{"formula": "Mo2C8O2NCl4", "sg": "P2/m, #10", "xc": "r2SCAN+rVV10", "calculated energy gap [eV]": 0.00}
{"formula": "ScCuGe", "sg": "P63mc", "xc": "HSE06", "calculated energy gap [eV]": 0.00}
{"formula": "ZrAgGa2", "sg": "P4/mmm", "case": "+3% biaxial strain in the (001) plane, other dimensions held", "xc": "MS2", "calculated energy gap [eV]": 0.00}
{"formula": "ordered LiSe0.75S0.25", "sg": "P3m1, #156", "case": "under +3.6% shear between [0001] and [11-20]", "xc": "r2SCAN", "calculated energy gap [eV]": 0.69}
{"formula": "Sr2CoGe2O7", "sg": "P-421m, #113", "xc": "r2SCAN", "calculated energy gap [eV]": 1.50}
{"formula": "URh2Si2", "sg": "Fmmm", "case": "+2.25% biaxial strain in the (110) plane, other dimensions held", "xc": "HSE06", "calculated energy gap [eV]": 0.00}
{"formula": "wolframite-type MgMoO4", "sg": "P2/c", "xc": "MN12-SX", "calculated energy gap [eV]": 4.22, "measured": "MgMoO4 (C2/m): band gap 4.97 eV (single crystal, optical absorption edge)"}
{"formula": "ZrSe3", "sg": "Cmcm", "xc": "GW (G₀W₀@r2SCAN)", "calculated energy gap [eV]": 1.23, "measured": "ZrSe3 (ZrSe3 type, P21/m): optical gap 1.25 eV"}
{"formula": "Cd0.75Zn0.25Se", "sg": "P63mc", "case": "random alloy", "xc": "HSE06", "calculated energy gap [eV]": 1.74}
{"formula": "FePO4", "sg": "P21/c", "xc": "HSE06", "calculated energy gap [eV]": 4.42}
{"formula": "magnesium monoxide", "sg": "R3m, #160", "xc": "HSE06", "calculated energy gap [eV]": 5.23, "measured": "MgO (Fm-3m): band gap 7.83 eV"}
{"formula": "Zr6Co4AgAu", "sg": "I4/mmm, #139", "xc": "HSE06", "calculated energy gap [eV]": 0.00}
{"formula": "boron nitride", "sg": "R3m, #160", "xc": "DD-r2SCANH", "calculated energy gap [eV]": 8.14, "measured": "BN (hexagonal, P63/mmc): band gap 6.4 eV (approximate)"}
{"formula": "Sn3GeO5", "sg": "P21, #4", "xc": "GW (G₀W₀@r2SCAN)", "calculated energy gap [eV]": 2.91}
{"formula": "Na3Sr2TcO6", "sg": "C2/m, #12", "xc": "r2SCAN", "calculated energy gap [eV]": 0.53}
{"formula": "BaInOsO6", "sg": "P312", "xc": "HSE06", "calculated energy gap [eV]": 1.34}
{"formula": "Hf3Ti2Se9Te", "sg": "P3m1", "case": "-4.5% uniaxial strain along [11-20]", "xc": "HSE06+D3(BJ)", "calculated energy gap [eV]": 0.00}
{"formula": "Cd2Sn2As3P", "sg": "C2, #5", "xc": "G0W0 with spin-orbit coupling", "calculated energy gap [eV]": 0.34}
{"formula": "In2B2AsBi3", "sg": "C2, #5", "xc": "HSE06", "remark": "doubtful", "calculated energy gap [eV]": 0.20}
{"formula": "BaAg6Sn2", "sg": "P4/mmm", "xc": "HSE06", "calculated energy gap [eV]": 0.00}
{"formula": "FeCr2SeS3", "sg": "Imm2", "xc": "HSE06", "calculated energy gap [eV]": 1.36}
{"formula": "potassium aurate(III)", "sg": "Cmcm, #63", "case": "biaxial ε∥ = -0.75%, (001) plane", "xc": "r2SCAN", "calculated energy gap [eV]": 1.88}
{"formula": "MgHgSeTe", "sg": "Pmm2, #25", "xc": "HSEsol", "calculated energy gap [eV]": 1.16}
{"formula": "InAlGa2As4", "sg": "I-4, #82", "xc": "GW (G₀W₀@r2SCAN)", "calculated energy gap [eV]": 1.56}